Task: estimate the r2SCAN result for Gd₅Ge₃O in P6₃/mcm.
Answer: bulk modulus 85 GPa

Q: What does r2SCAN give for Ir₂WTa in P4/mmm?
A: The plasma frequency is 7.42 eV, the rms Fermi velocity is 7.23 ×10⁵ m/s, the resistivity times mean free path is 6.88 ×10⁻¹⁶ Ω m², the lowest plasma frequency is 7.19 eV, the highest plasma frequency is 7.54 eV and the resistivity times mean free path along best axis is 6.43 ×10⁻¹⁶ Ω m².

Task: estimate the r²SCAN+rVV10 result for FeN2Se2 in C2/m.
Answer: elastic constant (C46) 2.2 GPa

Q: What does r2SCAN give for Au₃Na₂KSbP in R3m (biaxially strained by +1.6% in the (0001) plane)?
A: The energy relative to the unstrained cell is 1.936 meV/atom and the mean in-plane stress, positive in tension is 0.745 GPa.

Q: What does r2SCAN give for a defect pair of fluorine incorporated on the oxygen sublattice and nitrogen incorporated on the oxygen sublattice in rutile germania in P4₂/mnm (remark: F_O–N_O(+6) may not be converged; the host may rearrange around F_O–N_O(+6); N_O(+5) can rearrange into a lower defect; N_O(+5) may not be converged; the host may rearrange around N_O(+5))?
A: The binding energy (positive if they attract) (F_O(+1) + N_O(+5) → F_O–N_O(+6)) is -1.06 eV.

Q: What does r²SCAN+rVV10 give for C₁₆H₁₂ClNOS in P-1?
A: The electrons per atom (filled shells, C 2p) is 2.7, the band centre from the valence band top (filled shells, C 2p) is -4.97 eV, the electrons per atom (filled shells, H 1s) is 0.7, the band centre from the valence band top (filled shells, H 1s) is -5.93 eV, the electrons per atom (filled shells, O 2p) is 4.6 and the band centre from the valence band top (filled shells, O 2p) is -3.56 eV.

Task: estimate the r2SCAN result for GaAsO₄ (gallium arsenate) in I-4.
Answer: theoretical band gap 4.44 eV

Task: estimate the r²SCAN+rVV10 result for CuPSe₃ in R-3.
Answer: nearest neighbours (P–Se) 2.19 Å and nearest neighbours (Cu–Se) 2.59 Å

In experiments on GaFe3 (Pm-3m), the volume is 12.45 Å³/atom (diffraction).
Task: estimate the LAK result for L12 GaFe₃ in Pm-3m.
Answer: volume 13.0 Å³/atom

Task: estimate the r2SCAN result for SnIn₂Pd₃Y₃ in Amm2.
Answer: elastic constant (C11) 112 GPa, elastic constant (C12) 83.8 GPa, elastic constant (C13) 85.4 GPa, elastic constant (C22) 155 GPa, elastic constant (C23) 66.0 GPa and elastic constant (C33) 150 GPa

Q: What does HSEsol give for hexagonal C40 titanium disilicide (uniaxial strain ε = +0.5% along [1-100])?
A: The density of states within about 0.2 eV of the Fermi level is 0.304 states/eV per atom, the energy relative to the unstrained cell is 0.379 meV/atom and the uniaxial stress, positive in tension is 1.742 GPa.

Task: estimate the optB88-vdW result for PbTiO₃ (PTO) in R-3c.
Answer: median energy of the optical transitions 4.950 eV

Task: estimate the r²SCAN+rVV10 result for melt-quenched amorphous Li–P–S (37.5 at.% Li, 12.5 at.% P and 50 at.% S) (remark: a learned potential made the glass).
Answer: electronic dielectric constant 4.37 and static dielectric constant 10.1

Task: estimate the r2SCAN result for NiCdRbCsF₆ in F-43m (spin-restricted).
Answer: volume 15.5 Å³/atom

Task: estimate the r²SCAN+U result for CsNpV2O8 in C2/m.
Answer: theoretical least direct gap 1.24 eV and theoretical band gap with spin-orbit coupling 1.16 eV

Task: estimate the r2SCAN result for AuPt₃ in R-3m.
Answer: root-mean-square Fermi velocity 4.75 10⁵ m/s, plasma frequency along a 7.38 eV, plasma frequency along b 7.38 eV and plasma frequency along c 5.49 eV

Q: What does r2SCAN give for Pd5SnTe2 in Pbam?
A: The net magnetic moment is 0.00 μB/atom.

Q: What does r2SCAN give for CuMgAs(1 0 0) in P4/nmm (outermost layer CuMgAs, subsurface CuMgAs, from the bulk band edges)?
A: The surface electron affinity is 3.89 eV.

Task: estimate the r²SCAN+rVV10 with HSE06 band edges result for the HfGe₂ (010) [Cmcm]/Bi₂GeO₅ (100) [Cmc2₁] contact (remark: this method failed a lab check: a barrier's change between two metals on one substrate).
Answer: hole barrier 2.75 eV

Q: What does r2SCAN give for Au₆AgGe in P4/mmm?
A: The states at Fermi level with spin-orbit coupling is 0.33 per eV per atom.

Q: What does r²SCAN+rVV10 give for HgSn4Se8 in R-3m?
A: The states at the Fermi level is 0.24 per eV per atom.

Task: estimate the r2SCAN result for Sc₃S in Cmcm.
Answer: states at the Fermi level per eV per atom of its element (Sc 3d) 0.81 and states at the Fermi level per eV per atom of its element (S 3p) 0.028

Task: estimate the r2SCAN result for PdPtAuZn in P4mm.
Answer: electrons per atom (filled shells, Pd 4d) 9.5, band centre from the Fermi level (filled shells, Pd 4d) -2.54 eV, electrons per atom (filled shells, Pt 5d) 9.3, band centre from the Fermi level (filled shells, Pt 5d) -2.87 eV, electrons per atom (filled shells, Au 5d) 9.7 and band centre from the Fermi level (filled shells, Au 5d) -4.04 eV

Q: What does r²SCAN+rVV10 with HSE06 band edges give for hydrogen in an interstitial position in Ac₃Si₂S₈I in C2/c?
A: The transition level above valence band (+1/-1) is 2.45 eV and the transition level below conduction band (+1/-1) is 1.56 eV.